compound & symmetry & system & measured & method & remark & result \\
\hline
amorphous Ni-P-Si (23 at.% P and 6 at.% Si, balance Ni) & - & - & - & DFT-r2SCAN & a learned potential made the glass & vibrational entropy at 300 K 3.36 k_B per atom; zero-point energy 42.0 meV/atom \\
MnPd$_7$Sb$_2$Te$_2$ & I4/mmm & - & - & DFT-r2SCAN & - & energy above hull 93 meV/atom; cohesive energy 3.83 eV/atom; states at Fermi level 0.38 per eV per atom; unenhanced Sommerfeld coefficient 10.7 mJ/(mol K²); density 8.93 g/cm³; formation energy with spin-orbit coupling -0.366 eV/atom \\
AuGaS$_2$ & Cc & - & - & PET-OMAD-S (machine-learned potential) & - & lowest optical phonon at the zone centre (negative if imaginary) 57.59 cm⁻¹; mean linear thermal expansion coefficient at 300 K 13.45 10⁻⁶/K; mean Grüneisen parameter at 300 K 0.661; heat capacity at constant pressure at 300 K 91.32 J/(mol K); entropy at 298.15 K 138.52 J/(mol K) \\
CaSn2 & R-3m & temperature: melting, phases: both & - & ab initio molecular dynamics (r2SCAN+rVV10, at a learned potential's melting point) & - & heat of fusion by ab initio dynamics 46.8 kJ/mol; change of volume on melting -3.8 %; density of the melt at the calculated melting point, by ab initio dynamics 4.96 g/cm³; mean diffusion coefficient of the melt's atoms at the calculated melting point, by ab initio dynamics 0.7 10⁻⁵ cm²/s; density of states at the Fermi level of the melt at the calculated melting point, by ab initio dynamics 0.46 per eV and atom; volume of the crystal at the calculated melting point, by ab initio dynamics 32.18 Å³ per atom \\
Ag$_8$In$_2$Ga & C2/m & - & - & DFT-r2SCAN & - & energy above hull 29 meV/atom; cohesive energy 2.80 eV/atom; states at Fermi level 0.28 per eV per atom; unenhanced Sommerfeld coefficient 7.4 mJ/(mol K²); density 9.73 g/cm³ \\
rutile VO2 & P42/mnm & +1.12% shear strain between [110] and [001] & - & PBEsol+DMFT & - & electronic heat capacity coefficient γ 20.520 mJ/(mol K²) \\
Ni$_4$Mg$_2$In$_5$Sn & P$\bar{4}$2m & - & - & PBEsol+DMFT & - & electronic heat capacity coefficient γ 13.40 mJ/(mol K²) \\
KNiIO$_6$ (potassium nickel(IV) periodate) & P312 & - & - & DFT-r2SCAN & - & vibrational entropy (50 K) 12.6 J/(mol K); vibrational entropy (100 K) 41.4 J/(mol K); vibrational entropy (200 K) 103.5 J/(mol K); vibrational entropy (298 K) 161.1 J/(mol K); vibrational entropy (600 K) 290.7 J/(mol K); vibrational entropy (1000 K) 398.7 J/(mol K) \\
NbVB4 & Immm & - & - & DFT-r2SCAN & - & energy above hull 36 meV/atom; cohesive energy 6.71 eV/atom; states at Fermi level 0.28 per eV per atom; unenhanced Sommerfeld coefficient 4.02 mJ/(mol K²); density 6.01 g/cm³ \\
YbZnIn & P6$_3$/mmc & - & - & DFT-r2SCAN & - & energy above hull 13 meV/atom; cohesive energy 2.44 eV/atom; states at Fermi level 0.68 per eV per atom; unenhanced Sommerfeld coefficient 4.80 mJ/(mol K²); density 8.62 g/cm³; formation energy with spin-orbit coupling -0.489 eV/atom \\
HfTa$_2$Mn$_3$ & P4/mmm & (110) surface plane, 6.5 Å film & - & PBEsol+DMFT & - & electronic heat capacity coefficient γ 52.740 mJ/(mol K²) \\
La$_5$SbTe$_4$ & I4/mmm & - & - & r2SCAN+rVV10 & - & energy above hull 6 meV/atom; cohesive energy 5.19 eV/atom; states at Fermi level 0.62 per eV per atom; unenhanced Sommerfeld coefficient 14.5 mJ/(mol K²); density 6.49 g/cm³; formation energy with spin-orbit coupling -1.789 eV/atom \\
BaAl$_2$Cl$_8$ (barium tetrachloroaluminate) & P2/c & - & - & r2SCAN+rVV10 & - & isochoric heat capacity (50 K) 106 J/(mol K); isochoric heat capacity (100 K) 170 J/(mol K); isochoric heat capacity (200 K) 224 J/(mol K); isochoric heat capacity (298 K) 246 J/(mol K); isochoric heat capacity (600 K) 266 J/(mol K); isochoric heat capacity (1000 K) 272 J/(mol K) \\
Ta$_2$Cr$_2$C$_3$ & C2/m & - & - & DFT-r2SCAN & - & energy above hull 0.0 meV/atom; cohesive energy 6.93 eV/atom; states at Fermi level 0.35 per eV per atom; unenhanced Sommerfeld coefficient 5.74 mJ/(mol K²); density 10.76 g/cm³; formation energy with spin-orbit coupling -0.394 eV/atom \\
Sr$_2$CaAu & Pnma & - & - & DFT-r2SCAN & - & energy above hull 10 meV/atom; cohesive energy 2.73 eV/atom; states at Fermi level 0.84 per eV per atom; unenhanced Sommerfeld coefficient 7.92 mJ/(mol K²); density 4.45 g/cm³; formation energy with spin-orbit coupling -0.468 eV/atom \\
Zr4Co2N & Fd-3m & - & - & DFT-r2SCAN & - & energy above hull 55 meV/atom; cohesive energy 6.01 eV/atom; states at Fermi level 0.52 per eV per atom; unenhanced Sommerfeld coefficient 8.61 mJ/(mol K²); density 7.33 g/cm³ \\
IrRh$_3$In$_4$ & Im$\bar{3}$m & - & - & PBEsol+DMFT & - & electronic heat capacity coefficient γ 9.736 mJ/(mol K²) \\
NaCl-type indium phosphide (InP) & - & - & InP (F-43m): Grüneisen parameter = 0.6 (high-temperature value, thermal expansion), standard entropy = 62.1 J/(mol K) (298.15 K, adiabatic calorimetry); InP (sphalerite, F-43m): linear thermal expansion coefficient = 4.6 10⁻⁶/K (300 K); InP (zincblende, F-43m): heat capacity = 45.2 J/(mol K) (300 K, labelled c_v) & PET-OMAD-S (machine-learned potential) & - & mean linear thermal expansion coefficient at 300 K 16.46 10⁻⁶/K; mean Grüneisen parameter at 300 K 2.036; heat capacity at constant pressure at 300 K 49.16 J/(mol K); entropy at 298.15 K 74.30 J/(mol K) \\
Ti$_2$AlN MAX phase & - & - & Sommerfeld coefficient = 5.92 mJ/(mol K²) (MAX phase, low-temperature heat capacity) & PBEsol+DMFT & - & electronic heat capacity coefficient γ 5.228 mJ/(mol K²) \\
CuTi$_2$S$_4$ & C2/m & - & CuTi2S4 (Fd-3m): Sommerfeld coefficient = 23.87 mJ/(mol K²) (below 10 K, by relaxation calorimetry, on a polycrystal) & DFT-r2SCAN & - & energy above hull 64 meV/atom; cohesive energy 4.88 eV/atom; states at Fermi level 0.54 per eV per atom; unenhanced Sommerfeld coefficient 8.89 mJ/(mol K²); density 4.03 g/cm³ \\
Mg5Pd6P & Cmmm & - & - & DFT-r2SCAN & - & energy above hull 64 meV/atom; cohesive energy 3.69 eV/atom; states at Fermi level 0.37 per eV per atom; unenhanced Sommerfeld coefficient 10.4 mJ/(mol K²); density 7.13 g/cm³ \\
SrCu$_2$Si & R$\bar{3}$m & - & - & DFT-r2SCAN & - & energy above hull 6 meV/atom; cohesive energy 3.88 eV/atom; states at Fermi level 0.30 per eV per atom; unenhanced Sommerfeld coefficient 2.84 mJ/(mol K²); density 5.16 g/cm³ \\
LaYPd4Al2 & P-6m2 & - & - & DFT-r2SCAN & - & energy above hull 7 meV/atom; cohesive energy 4.88 eV/atom; states at Fermi level 0.46 per eV per atom; unenhanced Sommerfeld coefficient 8.72 mJ/(mol K²); density 7.44 g/cm³ \\
NbO (niobium monoxide) & Pm$\bar{3}$m & -0.75% uniaxial strain along [111] & unstrained NbO (ordered defect NaCl, Pm-3m): Sommerfeld coefficient = 2.48 mJ/(mol K²) & PBEsol+DMFT & - & electronic heat capacity coefficient γ 2.558 mJ/(mol K²) \\
Pd$_3$AuZn$_8$ & C2/m & - & - & DFT-r2SCAN & - & energy above hull 64 meV/atom; cohesive energy 2.62 eV/atom; states at Fermi level 0.28 per eV per atom; unenhanced Sommerfeld coefficient 7.9 mJ/(mol K²); density 10.1 g/cm³; formation energy with spin-orbit coupling -0.327 eV/atom \\
CaYIn$_4$ & Pmmm & - & - & DFT-r2SCAN & - & energy above hull 78 meV/atom; cohesive energy 3.15 eV/atom; states at Fermi level 0.45 per eV per atom; unenhanced Sommerfeld coefficient 6.30 mJ/(mol K²); density 6.29 g/cm³ \\
Sr$_7$SiN$_6$ & Pbcn & - & - & a learned potential, harmonic, on a structure that the potential relaxed and DFT didn't & - & ratio of the lowest phonon gap's upper edge to its lower (1 if there is no gap) by a learned potential 1.11; zero-point energy by a learned potential 51.1 meV per atom; vibrational entropy at 298 K by a learned potential 364 J/(mol K) \\
Nb4N5 & I4/m & - & - & r2SCAN, harmonic, at constant volume & - & harmonic heat capacity at 298 K by r2SCAN 167.4 J/(mol K) \\
KLaS$_2$ (potassium lanthanum sulfide) & R$\bar{3}$m & - & - & r2SCAN+rVV10 & - & vibrational entropy (50 K) 14.4 J/(mol K); vibrational entropy (100 K) 47.2 J/(mol K); vibrational entropy (200 K) 102.0 J/(mol K); vibrational entropy (298 K) 138.4 J/(mol K); vibrational entropy (600 K) 206.4 J/(mol K); vibrational entropy (1000 K) 256.8 J/(mol K) \\
LaNiAu$_2$ & Cmcm & - & - & PBEsol+DMFT & - & electronic heat capacity coefficient γ 6.772 mJ/(mol K²) \\
NbNiRuZn & I$\bar{4}$m2 & - & - & DFT-r2SCAN & - & energy above hull 42 meV/atom; cohesive energy 4.98 eV/atom; states at Fermi level 0.37 per eV per atom; unenhanced Sommerfeld coefficient 3.44 mJ/(mol K²); density 9.58 g/cm³ \\
BaRhCoAs$_2$ & I$\bar{4}$m2 & - & - & PBEsol+DMFT & - & electronic heat capacity coefficient γ 16.165 mJ/(mol K²) \\